Calculated properties

- Y6Bi2Se5S7 (Pm, #6): HSE theoretical least direct gap 2.24 eV
- InSn2Br5 (I4/mcm, #140): HSE theoretical least direct gap 2.89 eV
- CsHoZnTe3 (Cmcm, #63): HSE (remark: 4f levels left out) theoretical least direct gap 2.11 eV; vs measured: band gap = 2.12 eV (orthorhombic, approximate)
- ErNbO4 (C2/c, #15): HSE (remark: 4f levels left out) theoretical least direct gap 5.45 eV
- Cs2Mn3S4 (Ibam, #72): GGA-PBE theoretical least direct gap 1.37 eV
- CsBa2Nb3O10 (P4/mmm, #123): GGA-PBE theoretical least direct gap 1.93 eV
- BaMn2O3 (Immm, #71): r²SCAN+rVV10 theoretical least direct gap 1.63 eV
- TiBrF3 (Cmc2_1, #36): HSE theoretical least direct gap 3.04 eV
- Na2MnTe2 (P3m1, #156): r²SCAN theoretical least direct gap 1.96 eV
- Tl3TaS4 (I-43m, #217): HSEsol theoretical least direct gap 3.19 eV, density 6.89 g/cm³, energy above competing phases -21 meV/atom; vs measured: band gap = 2.6 eV
- NaLi2VO4 (I-42m, #121): HSE theoretical least direct gap 5.50 eV
- Ba2CoH5 (I4mm, #107), non-spin-polarized: r²SCAN theoretical least direct gap 0.16 eV
- AgSbSe2 (C2/c): HSE theoretical least direct gap 1.79 eV
- NaLi3Zn2I8 (P2_1/m, #11): r²SCAN+rVV10 theoretical least direct gap 3.77 eV
- NaAuS (Fddd, #70): HSE theoretical least direct gap 2.88 eV
- KNO3 (Pmmn, #59): HSE theoretical least direct gap 5.33 eV
- Li4Mn3O8 (F222): r²SCAN+U theoretical least direct gap 1.27 eV
- RbInSi2Te6 (P1, #1): HSE theoretical least direct gap 2.25 eV
- AgAlTe2 (I-42d): HSE theoretical least direct gap 2.07 eV; vs measured: band gap = 2.3 eV
- K3LuBr6 (P21/c): HSE theoretical least direct gap 5.88 eV
- BaThF6 (P-6m2): HSE theoretical least direct gap 7.50 eV
- AcHO (P4/nmm, #129): r²SCAN theoretical least direct gap 3.09 eV
- BaLuScO4 (Cmcm): HSE theoretical least direct gap 5.17 eV
- BaCuScS3 (Cmcm, #63): HSE theoretical least direct gap 2.00 eV; vs measured: optical gap = 2.06 eV (at an unstated temperature, by diffuse reflectance, on a powder)
- LiTlP2S6 (P312, #149): HSE theoretical least direct gap 1.59 eV
- Cs2CdGeTe4 (I-42m, #121): r²SCAN+rVV10 theoretical least direct gap 1.35 eV
- AgHgSI (Pmma, #51): HSE theoretical least direct gap 2.41 eV
- Mn3Cr2O8 (P1, #1): r²SCAN theoretical least direct gap 0.30 eV
- NbTe4I (C2/m, #12): HSE theoretical least direct gap 0.93 eV
- FeOCl·H2O (P2_1, #4): GGA-PBE theoretical least direct gap 1.42 eV
- RbTaS3 (P6_3mc, #186): HSE theoretical least direct gap 0.81 eV
- normal spinel Mg2TiO4 (Fd-3m): HSE theoretical least direct gap 6.30 eV